DFT results

Calculations on K₂Hg₂CdS₄ (potassium mercury cadmium sulfide) [Pbcn] with r²SCAN+rVV10 yield a magnetic moment per atom of 0.00 μB/atom.
With r²SCAN, we obtain for the (010) face of HfVO₄ (hafnium vanadium oxide) [P2/c] (5.1 Å slab) a magnetic moment per atom of 0.17 μB/atom.
Calculations on Ti5Cu8Al3 [Pm-3m] with r²SCAN yield a magnetic moment per atom of 0.16 μB/atom.
With r²SCAN, we obtain for Li₄IrO₄ (lithium iridium oxide) [I4/m] a magnetic moment per atom of 0.00 μB/atom.
With r²SCAN+U+rVV10, we obtain for CsTlMoCl₆ (cesium thallium molybdenum chloride) [P312] a magnetic moment per atom of 0.00 μB/atom.
With r²SCAN+rVV10, we obtain for ordered NaIn₀.₇₅Ga₀.₂₅GeSe₄ [P-4] a magnetic moment per atom of 0.00 μB/atom.
Calculations on Y₅InGe₂ (yttrium indium germanide) [I4/mcm] with r²SCAN yield a magnetic moment per atom of 0.07 μB/atom.
With HISS, we obtain for Na2V2Br5Cl [Amm2] (remark: not the ground state) a magnetic moment per atom of 0.60 μB/atom.
Calculations on K₃CdF₇ (potassium cadmium fluoride) [Cm] with r²SCAN yield a magnetic moment per atom of 0.00 μB/atom.
With r²SCAN, we obtain for O₅SSeSm₂Zr₂ [I4mm] (remark: 4f moments left out) a magnetic moment per atom of 0.00 μB/atom.
Calculations on TiO [P-62m] with r²SCAN+rVV10 yield a magnetic moment per atom of 0.00 μB/atom.
Calculations on Mn2FePd9 [P-3m1] (on the lattice of Mn2FeNi9) with HSE06 yield a magnetic moment per atom of 1.20 μB/atom.
With HSE06, we obtain for intermetallic MnAu₆Ag₂ [C2/m] (-2.4% isotropic strain within the (100) plane) a magnetic moment per atom of 0.51 μB/atom.
With r²SCAN+rVV10, we obtain for CsNiP [P-1] a magnetic moment per atom of 0.08 μB/atom.
Calculations on intermetallic V₄Cr₃Fe₂ [P-3m1] with r²SCAN yield a magnetic moment per atom of 0.00 μB/atom.
With r²SCAN+rVV10, we obtain for chromium silicon tritelluride [R-3] a magnetic moment per atom of 0.60 μB/atom. When it is measured, the saturation moment per atom is 0.56 μB (single crystal, 2 K, vibrating sample magnetometry).
Calculations on Nb₂N₃ (niobium nitride) [P-4m2] with r²SCAN+rVV10 yield a magnetic moment per atom of 0.00 μB/atom.
Calculations on Mg₃FeCl₈ (magnesium iron chloride) [C2/m] with r²SCAN+U+rVV10 yield a magnetic moment per atom of 0.00 μB/atom.
Calculations on manganese(II) antimonate [C2/m] with r²SCAN+U yield a magnetic moment per atom of 0.00 μB/atom. In experiments on MnSb2O6 (trigonal chiral layered, P321), the saturation moment per atom is 0.5444 μB (powder, in a saturating field, 2.4 K, pulsed-field magnetisation).
With PBEsol, we obtain for CCr₂GeLaSi [P4mm] a magnetic moment per atom of 0.11 μB/atom.
With r²SCAN, we obtain for ZnBe₂S₃ (zinc beryllium sulfide) [Fdd2] a magnetic moment per atom of 0.00 μB/atom.
With r²SCAN+rVV10, we obtain for VReS₄ (vanadium rhenium sulfide) [Pbcm] a magnetic moment per atom of 0.00 μB/atom.
With PBEsol, we obtain for a (101) film of Co3Ni2Al5 (about 11 Å thick ({510} on the underlying cubic axes), with Si for the outermost Al) a magnetic moment per atom of 0.10 μB/atom.
With r²SCAN+rVV10, we obtain for kapellasite (Cl₂Cu₃H₆O₆Zn) a magnetic moment per atom of 0.17 μB/atom.